Computed values

rhombohedral Sr2BN2Br (R-3m) by DFT-HSE06 => atomic volume 21.8 A^3/atom
CaZn4Ga3 (P4/mmm) by DFT-r2SCAN => unscreened Drude plasma energy 6.10 eV, minimum Drude plasma frequency over polarization directions 5.29 eV, lowest bulk plasmon energy 12.90 eV, localised surface plasmon Q factor (−ε1/ε2) for 633 nm light 0.04, solar absorptance αs (opaque) 34 %, visible light transmission (VLT) through a 10 nm film 26 %
PbI2, sheet by DFT (LDA) => harmonic mean of the directional hole effective masses 0.925 m₀
hexagonal La2Rh6As3 (P-62m) by DFT-r2SCAN => atomic volume 18.1 A^3/atom
cubic RhPTe (P2_13) by DFT-r2SCAN (remark: without LO-TO splitting) => highest-frequency Γ mode without LO–TO splitting 368 cm-1
full-Heusler MnCo2Al, -0.8% isotropic strain within the (110) plane by MACE-MPA-0 (machine-learned potential) => atomic volume 11.6 A^3/atom
monoclinic wolframite-type CuWO4 by DFT-r2SCAN => maximum local spin magnetic moment μ_spin within a sphere 0.68 μ_B [expt.: CuWO4 (triclinic cuproscheelite, P-1): ordered moment 0.67 μB (for Cu)]
RaLaCrTiO6 (F-43m) by r²SCAN+U => magnetic moment 0.00 μB per atom
trigonal Ga2CrTe4 (P-3m1) by r²SCAN+rVV10 (remark: the magnetic order is undecided) => maximum local magnetic moment 3.59 μ_B, saturation magnetisation μ_0M_s 0.21 T, magnitude of the spin polarization at the Fermi level 61 %, FM stabilisation energy against the most favourable competing order 2 meV per magnetic atom
C12H8INO2 (Fdd2) by r²SCAN+rVV10 => Bader partial charge averaged over C sites -0.01 e, Bader partial charge averaged over H sites 0.08 e, Bader partial charge averaged over O sites -0.51 e, Bader partial charge averaged over N sites 0.33 e, Bader partial charge averaged over I sites 0.17 e
tetragonal ScNiAu2 (I-4m2) by DFT-r2SCAN => volume-specific absorption cross-section σ_abs/V of a small sphere in H₂O (400–700 nm) 12 μm²/μm³, volume-specific absorption cross-section σ_abs/V of a small sphere in H₂O (700–1350 nm) 3.6 μm²/μm³
(210)-oriented cubic Ba4InBi4 surface (P-43n) by DFT-r2SCAN => surface energy γ 0.43 J/m^2
monoclinic Cs2Gd6N2Te7 (C2/m) by r²SCAN+rVV10 => rate of change of the top mode's frequency with pressure 3.8 cm-1/GPa, Grueneisen coefficient of the highest-lying vibrational mode 0.24, minimum mode Grüneisen parameter for frequencies at or above 50 cm-1 0.23, K 34 GPa
orthorhombic CuAlSeS (I2_12_12_1) by a fit to the RPA's screening (on r²SCAN's bands) => screening wave vector 1.26 Å⁻¹
monoclinic CsRb3Tl2In2Te4 (Pm) by DFT-r2SCAN => atomic volume 43.1 A^3/atom
hexagonal Al2Mo3N6 (P6_3/mcm) by r²SCAN+rVV10 => magnetic moment 0.00 μB per atom
cubic Sr2AuAs (Fm-3m) by r²SCAN+rVV10 => phonon cut-off frequency ν_max 167 cm-1, ωLO,max at Γ 164 cm-1, average phonon frequency 94 cm-1, Debye temperature ΘD based on the mean phonon frequency ⟨ω⟩ 180 K, width of the largest phonon bandgap 13 cm-1, zero-point vibrational energy 17.4 meV per atom
tetragonal CaLaAlO4 (I4mm), calculated at 300 K by DFT-r2SCAN => median mean free path of heat-carrying phonons 24 nm, median group velocity of heat-carrying phonons 3.9 km/s, thermal-conductivity-weighted median phonon lifetime 6.5 ps
orthorhombic Sc4GaGeN (Cmcm) by DFT-r2SCAN => ε2 at 0.5 eV excluding the intraband (Drude) term 13, ε2 at 0.75 eV excluding the intraband (Drude) term 27, ε2 at 1 eV excluding the intraband (Drude) term 29, ε2 at 1.25 eV excluding the intraband (Drude) term 25, ε2 at 1.5 eV excluding the intraband (Drude) term 28, ε2 at 2 eV excluding the intraband (Drude) term 14
orthorhombic HfZr3CN3 (Pmm2) by PET-OMat-S (machine-learned potential) => bulk elastic modulus 234 GPa
CaCrMnP2 (I-4m2) by DFT-r2SCAN (remark: doubtful: it relaxed to a cell whose proportions differ from the given one's by over 8%) => softest optical mode frequency at q = 0 (negative if unstable) 142.9 cm-1
rhombohedral Ba2RhIrZn6 (R-3m) by DFT-r2SCAN => ΔHf -0.40 eV atom⁻¹
ZnSiAs2(110)/CuCl(110) by DFT-HSE06 (remark: this method missed its lab check) => valence band offset ΔEv (positive if lower in CuCl) 0.52 eV, conduction band offset ΔEc (positive if lower in CuCl) -0.14 eV
SrThP2S8 (P42/mbc) by r²SCAN+rVV10 => theoretical SOC-corrected minimum direct gap 2.65 eV